Computed values

| compound | space group | functional | shear modulus [GPa] | Young's modulus [GPa] | Poisson ratio | density [g/cm³] | hydrostatic bulk modulus [GPa] | universal anisotropy index | expt. |
|---|---|---|---|---|---|---|---|---|---|
| ThSi2 (thorium disilicide) | #141 | r2SCAN | 45.0 | 119 | 0.32 | 7.77 | 111 | 0.41 | density 7.79 g/cm³ (tetragonal) |
| WPd6Ag | P4/mmm | r2SCAN | 77.5 | 205 | 0.32 | 12.7 | 189 | 0.40 | - |
| Sc2Rh5P2 | P4/mmm | r2SCAN | 92.0 | 237 | 0.29 | 8.27 | 189 | 0.08 | - |
| HgWO4 (mercuric tungstate) | #15 | r2SCAN | 35.8 | 93.5 | 0.31 | 9.07 | 63.0 | 1.5 | density 9.212 g/cm³ (monoclinic), bulk modulus 72.7 GPa (powder, high-pressure X-ray diffraction to 16 GPa) |